Calculated properties

With r2SCAN meta-GGA, we obtain for tetragonal InRh2Nb2Sb (I-42d) a shear modulus G of 67.4 GPa, a Young's modulus of 178 GPa, a Poisson's ratio (μ) of 0.32, a ρ of 8.91 g/cm^3, a bulk modulus B of 167 GPa and a universal anisotropy of 0.01.
With r2SCAN meta-GGA, we obtain for TiTa5Nb6 (Immm) a resistivity × MFP, worst axis of 6.40 ×10⁻¹⁶ Ω m² and a spin polarization P of the electric current of 4 %.
With PET-MAD-S 1.6 (machine-learned potential), we obtain for orthorhombic AgPtMo5Nb (Pmm2) a lowest zone-centre optic mode frequency (negative when imaginary) of 92.67 cm-1.
With r2SCAN meta-GGA, we obtain for orthorhombic Ga3AlN4 (Amm2) a mean atomic volume of 11.7 A^3/atom.
With HSE06 hybrid DFT, we obtain for tetragonal GaZn2Hf3 (P4/mmm) a theoretical band-gap energy of 0.00 eV.
With Boltzmann equation in r²SCAN, we obtain for orthorhombic Ge24Se5 (Imm2) (temperature: 300) (remark: without scattering by electrons; metallic, and in good metals electrons carry most of the heat; the lattice part leaves out scattering by electrons, so may be too high) an orientation-averaged phonon thermal conductivity at 300 K from r²SCAN Boltzmann transport calculations of 4.05 W m⁻¹ K⁻¹.
Calculations on monoclinic CrInRbCl6 (C2) with r²SCAN+U+rVV10 yield an average Bader charge of Rb of 0.89 e, an average Bader charge of In of 1.75 e, an average Bader charge of Cr of 1.40 e and an average Bader charge of Cl of -0.67 e.
With DFT (PBEsol), we obtain for tetragonal V2YLaO8 (I-4m2) (external pressure of 6 GPa) a lowest zone-centre optic mode frequency (negative when imaginary) of -38.49 cm-1, an average ε_∞ of 4.391, a mean long-wavelength refractive index of 2.095 and an extraordinary minus ordinary refractive index of 0.204.
With HSE06 hybrid DFT, we obtain for hexagonal YbRbSe2 (P6_3/mmc) (constrained to the KYbSe2 lattice) (remark: 4f levels left out) a theoretical direct gap E_g,dir of 3.679 eV.
Calculations on rhombohedral MoVF6 (R-3) with r2SCAN meta-GGA yield a ΔE_f of -2.92 eV/atom.
Calculations on Co2Ni2AgAl5 (P2/m) with r2SCAN meta-GGA yield a ρ of 6.412 g/cm^3, an average nearest-neighbor distance of 2.477 angstrom, an a-axis length of 6.530 angstrom, a b-axis lattice constant of 2.805 angstrom, a c-axis lattice parameter of 6.765 angstrom and a β angle of the conventional unit cell of 92.37 °.
With r²SCAN+rVV10, we obtain for monoclinic Ag4GeTe3 (Cc) a K_0 of 40 GPa.
With DD-RSH-CAM with spin-orbit coupling, we obtain for monoclinic Cu2Sr4O7 (P2_1/c) a theoretical band-gap energy of 3.27 eV.
Calculations on monoclinic EuSbO4 (P2_1/c) with r2SCAN meta-GGA yield a mean on-site interatomic force constant (IFC) for Eu of 214 N/m, a mean on-site interatomic force constant (IFC) for Sb of 546 N/m and a mean on-site interatomic force constant (IFC) for O of 212 N/m.
Calculations on a selenium vacancy (V(Se)) in monoclinic BaSb2Se4 (P2_1/c) (at (0.23, 0.16, 0.57), Wyckoff 4e, for the growth condition that minimizes the defect's E_f) with r²SCAN+rVV10 with HSE06 band edges (remark: further charges may be stable) yield a formation energy (charge +2, Fermi level at VBM) of -0.31 eV, a formation energy (charge +1, Fermi level at VBM) of 0.28 eV and a formation energy (charge 0, Fermi level at VBM) of 0.93 eV.
Calculations on orthorhombic LiNa2I3 (Immm) with r²SCAN+rVV10 yield an energy above hull (E_hull) of 10 meV per atom, an atomisation energy per atom of 2.80 eV/atom, a ρ of 3.91 g/cm^3 and a formation energy per atom including spin-orbit coupling of -1.412 eV/atom.
With r²SCAN+rVV10 shifted to the HSE06 gap, we obtain for orthorhombic PtRb2Po2 (Immm) a theoretical onset energy in excess of the band gap E_g of 0.92 eV, a threshold energy for direct absorption of 10 per micrometer of 2.20 eV, a direct absorption coefficient at 589 nm of 2.2 per μm and a photovoltaic efficiency limit of a 0.5 μm film from direct optical transitions of 10.4 %.
With r²SCAN+rVV10 with HSE06 band edges, we obtain for cubic copper(I) iodide (100) deposited on cadmium diphosphide (100) an E_v(CuI) - E_v(CdP2) of 0.166 eV and an E_c(CuI) - E_c(CdP2) of 0.604 eV.
With optB88-vdW, we obtain for a mercury substitutional on aluminum (Hg(Al)) (site 1 of 2) in tetragonal Al3GaAs4 (I-42m) (1 of 12 replaced) (remark: doubtful: it includes the strain energy of another functional's geometry) a substitution energy of 2.21 eV.
Calculations on a neutral aluminum vacancy (V(Al)) (site 1 of 2) in tetragonal Al3GaN4 (P-4m2) (simulation box of 32 atoms) with HSE06 hybrid DFT (remark: doubtful) yield a cell spin magnetic moment of 0.500 Bohr magnetons and a largest on-site spin moment of 0.084 Bohr magnetons.
With HSE06 hybrid DFT, we obtain for trigonal Sn2In7 (P-31m) (remark: doubtful) a density of states within about 0.4 eV of the Fermi energy of 0.423 states/eV per atom.
With HSE06 hybrid DFT, we obtain for In on Sn's site next to K on Sn's site in alpha-SnO (P4/nmm) a binding energy E_b for p-type limit, E_F = E_v (> 0 is attractive) of 0.14 eV, a binding energy E_b for E_F = E_v + E_g/2 (> 0 is attractive) of -0.13 eV, a binding energy E_b for n-type limit, E_F = E_c (> 0 is attractive) of -0.13 eV and a binding energy E_b for neutral pair from neutral constituents (> 0 is attractive) of 0.14 eV.
With r2SCAN meta-GGA, we obtain for tetragonal Ru2GdP2 (I4/mmm) a Gd 5d projected DOS at the Fermi level (states/eV per Gd atom) of 0.34, a Gd 4f projected DOS at the Fermi level (states/eV per Gd atom) of 0.047, a Ru 4d projected DOS at the Fermi level (states/eV per Ru atom) of 0.35 and a P 3p projected DOS at the Fermi level (states/eV per P atom) of 0.11.
Calculations on triclinic C18H32N8O2 (P-1) with r²SCAN+rVV10 yield a m_e* of 31.00 m_e.
With Boltzmann equation in the hybrid HSE06, we obtain for Te2O5 (P21) a ratio of coherences' conductivity κ_C to total lattice thermal conductivity at 300 K (Boltzmann equation, HSE06) of 3.35 %, an anisotropy factor κ_lat(max)/κ_lat(min) at T = 300 K from the BTE with the HSE06 hybrid functional of 2.96, a lattice thermal conductivity along the least conductive direction at 300 K (BTE, HSE06) of 2.89 W m⁻¹ K⁻¹, a mean relative phonon linewidth at 300 K (HSE06) of 1.5 % and an average lattice thermal conductivity at 300 K (HSE06) of 6.14 W m⁻¹ K⁻¹.
Calculations on tetragonal Al2Ni5Ge (I4/mmm) with r2SCAN meta-GGA yield a Ni 3d projected DOS at the Fermi level (states/eV per Ni atom) of 0.56, an Al 3p projected DOS at the Fermi level (states/eV per Al atom) of 0.23, a Ge 4s projected DOS at the Fermi level (states/eV per Ge atom) of 0.038 and a Ge 4p projected DOS at the Fermi level (states/eV per Ge atom) of 0.28.
With r2SCAN meta-GGA, we obtain for orthorhombic ruthenium dinitride (Pnnm) (remark: without LO-TO splitting) a highest-frequency Γ mode without LO–TO splitting of 1019 cm-1.
With r²SCAN+rVV10, we obtain for rhodium (111) in contact with A-type sesquioxide-structured lanthanum oxide (0001) an interfacial distance of 2.19 angstrom.
With rSCAN, we obtain for Mn3WO6 (R-3) (-1.5% uniaxial strain along [11-20], other dimensions held) (remark: not the ground state) a largest on-site spin moment of 4.475 Bohr magnetons. In the lab, unstrained Mn3WO6 (Ni3TeO6-type, R3) shows an ordered moment of 4.4 μB (for Mn, 5 K, neutron powder diffraction).
Calculations on monoclinic Pb6Co4Mn (Cm) (double counting: fixed, kelvin: 600) with r²SCAN+DMFT at 600 K with a fixed double counting yield a smaller of the magnetic-ion shares of the valence and conduction band edge states in DMFT, taken as 0 when no gap exists or a wide band sets it of 0.00 %.
With PET-OMat-S (machine-learned potential), we obtain for monoclinic AuAg3Nb (Cm) a G_VRH of 30.58 GPa, an isotropic Young's modulus in the Voigt–Reuss–Hill (VRH) scheme of 84.55 GPa, a maximum phonon frequency at Γ (simulation cell) of 170.6 cm-1, a ΔH_mix relative to NbAu4 (I4/m) and NbAg4 (I4/m) of -32.49 meV per atom, a Poisson's ratio ν_H in the Hill approximation of 0.382 and a longitudinal sound speed in the polycrystalline material of 3.740 km s⁻¹.
With r²SCAN+rVV10, we obtain for I-42m Cu2CdSnS4(103) on C2/m Ca3V2O8(201) a work of separation of 0.815 J m⁻², a shortest interatomic distance across the interface of 2.03 angstrom and a dipole-induced potential shift at the interface of 1.00 eV.